DFT results

Cu₃IO (Pm3̄m, No. 221) / DFT-PBEsol (remark: without LO-TO splitting) / maximum zone-center phonon frequency (no LO-TO splitting): 313 cm⁻¹
AlBe₂F₇ (R3̄, No. 148) / r2SCAN+rVV10 (remark: without LO-TO splitting) / maximum zone-center phonon frequency (no LO-TO splitting): 895 cm⁻¹
α-Sn (Fd-3m) / DFT-PBE (remark: without LO-TO splitting) / maximum zone-center phonon frequency (no LO-TO splitting): 174 cm⁻¹ [observed: Sn (diamond cubic (alpha-Sn), Fd-3m): highest zone-centre phonon = 198 cm⁻¹ (film, 300 K, Raman spectroscopy)]
rutile-type O₂Si, external pressure of 16 GPa / DFT (LDA) (remark: without LO-TO splitting) / maximum zone-center phonon frequency (no LO-TO splitting): 1006 cm⁻¹ [observed: O2Si (rutile (stishovite), P42/mnm) at ambient pressure: highest zone-centre phonon = 967 cm⁻¹ (Raman scattering)]
CIr₂S (P6₃/mmc, No. 194) / PET-OMat-S (machine-learned potential) (remark: without LO-TO splitting) / maximum zone-center phonon frequency (no LO-TO splitting): 398 cm⁻¹
TiSiC2 (P3m1) / DFT-PBEsol (remark: without LO-TO splitting) / maximum zone-center phonon frequency (no LO-TO splitting): 721 cm⁻¹
BeHgS₂ (P4̄m2, No. 115) / DFT-PBEsol (remark: without LO-TO splitting) / maximum zone-center phonon frequency (no LO-TO splitting): 531 cm⁻¹
rutile SnO2 (P42/mnm), -2% biaxial strain in the (001) plane / MACE-MPA-0+D3(BJ) (machine-learned potential) (remark: without LO-TO splitting) / maximum zone-center phonon frequency (no LO-TO splitting): 764 cm⁻¹ [observed: unstrained SnO2 (P42/mnm): highest zone-centre phonon = 781 cm⁻¹ (Raman)]